First-principles data

1. rhombohedral Cr3AlZn2Se8 (No. 166): r2SCAN and PBEsol+U ε_inf 10.9, ionic contribution to the dielectric constant 3.04, n 3.30, Δn 0.064, reflectance in the transparent region below the gap 0.286, high-frequency polarizability α_∞ 53.7 Å³ per formula unit
2. orthorhombic VTaO4 (No. 65): r2SCAN+U and HSE06 ε_inf 5.09, ionic contribution to the dielectric constant 56.4, n 2.26, Δn 0.303, reflectance in the transparent region below the gap 0.149, high-frequency polarizability α_∞ 9.19 Å³ per formula unit
3. monoclinic CdKB3O6 (No. 15): r2SCAN meta-GGA ε_inf 2.57, n 1.60, Δn 0.111, reflectance in the transparent region below the gap 0.054, high-frequency polarizability α_∞ 11.7 Å³ per formula unit, maximum polar-mode LO frequency ω_LO 1540 cm⁻¹
4. orthorhombic CuY2KS4 (No. 63): r2SCAN meta-GGA ε_inf 5.77, ionic contribution to the dielectric constant 7.84, n 2.40, Δn 0.228, reflectance in the transparent region below the gap 0.170, high-frequency polarizability α_∞ 26.7 Å³ per formula unit
5. monoclinic BaCo2(PO4)2·H2O (No. 5): HSE06 hybrid DFT ε_inf 2.85, n 1.69, Δn 0.023, reflectance in the transparent region below the gap 0.065, high-frequency polarizability α_∞ 17.1 Å³ per formula unit
6. pseudobrookite Ti2MgO5: r2SCAN meta-GGA ε_inf 4.70, ionic contribution to the dielectric constant 18.7, n 2.17, Δn 0.135, reflectance in the transparent region below the gap 0.136, high-frequency polarizability α_∞ 12.0 Å³ per formula unit [observed: refractive index = 2.23 (at 589 nm, greatest principal value)]
7. orthorhombic Ag2CaSiS4 (No. 23): HSE06 hybrid DFT ε_inf 5.57, n 2.36, Δn 0.216, reflectance in the transparent region below the gap 0.164, high-frequency polarizability α_∞ 24.5 Å³ per formula unit
8. rhombohedral Sc2Se3 (No. 148): r2SCAN meta-GGA ε_inf 8.32, ionic contribution to the dielectric constant 12.2, n 2.88, Δn 0.113, reflectance in the transparent region below the gap 0.235, high-frequency polarizability α_∞ 20.9 Å³ per formula unit
9. Lu2Zr2O7 (C2/m): r2SCAN meta-GGA ε_inf 3.60, ionic contribution to the dielectric constant 7.37, n 1.90, Δn 0.055, reflectance in the transparent region below the gap 0.096, high-frequency polarizability α_∞ 19.2 Å³ per formula unit
10. orthorhombic I (No. 64): r2SCAN+D3 ε_inf 10.2
11. monoclinic LaCsP4O12 (No. 4): HSE06 hybrid DFT ε_inf 2.37, n 1.54, Δn 0.006, reflectance in the transparent region below the gap 0.045, high-frequency polarizability α_∞ 22.2 Å³ per formula unit
12. orthorhombic ZnMgS2 (No. 31): r2SCAN meta-GGA ε_inf 4.52, ionic contribution to the dielectric constant 2.90, n 2.13, Δn 0.036, reflectance in the transparent region below the gap 0.130, high-frequency polarizability α_∞ 10.9 Å³ per formula unit
13. orthorhombic MoMgO4 (No. 63): r2SCAN meta-GGA ε_inf 3.23, ionic contribution to the dielectric constant 3.65, n 1.80, Δn 0.039, reflectance in the transparent region below the gap 0.081, high-frequency polarizability α_∞ 8.00 Å³ per formula unit [observed: MoMgO4 (C2/m): refractive index = 1.84 (powder, at 589 nm, greatest principal value, grain immersion in white light)]
14. monoclinic CoAgF5 (No. 15): HSE06 hybrid DFT ε_inf 3.10, n 1.76, Δn 0.364, reflectance in the transparent region below the gap 0.076, high-frequency polarizability α_∞ 9.41 Å³ per formula unit
15. monoclinic RuMgLaSrO6 (No. 7): HSE06 hybrid DFT ε_inf 4.87, n 2.21, Δn 0.023, reflectance in the transparent region below the gap 0.141, high-frequency polarizability α_∞ 16.5 Å³ per formula unit
16. cubic Cs2GeCl6 (No. 225): r2SCAN and r2SCAN+rVV10 ε_inf 2.89, ionic contribution to the dielectric constant 2.09, n 1.70, Δn 0.000, reflectance in the transparent region below the gap 0.067, high-frequency polarizability α_∞ 24.1 Å³ per formula unit [observed: refractive index = 1.68 (I1_1, at 589 nm)]